Computed values

Crystal & Space group & Case & Theory & V/N [Å³/atom] & experiment \\
\hline
CaHPO$_{4}$ & Cc & - & r²SCAN & 11.0 & CaHPO4 (P1): volume 11.05 Å³/atom (diffraction) \\
OsLiCs$_{2}$O$_{6}$ & Fmm2 & - & r²SCAN & 16.7 & - \\
In$_{2}$KPS$_{2}$ & P$\bar{4}$m2 & - & r2SCAN+rVV10 & 26.0 & - \\
Bi$_{2}$Rh$_{6}$Cs$_{3}$As$_{4}$ & I4/mmm & - & r²SCAN & 25.8 & - \\
ordered Mg$_{0.375}$Cd$_{0.625}$ & I4/mmm & - & r²SCAN & 21.2 & - \\
TiRu & R-3m & - & DFT-LDA & 13.8 & TiRu (Pm-3m): volume 14.42 Å³/atom (diffraction) \\
rocksalt PbS & - & at 3 GPa & SevenNet-0 (machine-learned potential) & 25.7 & PbS (Fm-3m) at ambient pressure: volume 25.86 Å³/atom (120 K, diffraction) \\
Ta$_{2}$Te$_{3}$ & C2/m & - & optB86b-vdW & 26.2 & volume 25.83 Å³/atom (diffraction) \\
SrCd2Ge2 & I4/mmm & - & r²SCAN & 23.9 & volume 24.18 Å³/atom (diffraction) \\
InLiCs$_{2}$F$_{6}$ & Fm$\bar{3}$m & - & HSE & 16.8 & - \\
CaNa$_{2}$SbH & P4/mmm & - & r2SCAN+rVV10 & 21.3 & - \\
LaCdAl2 & Cmcm & - & r²SCAN & 24.0 & - \\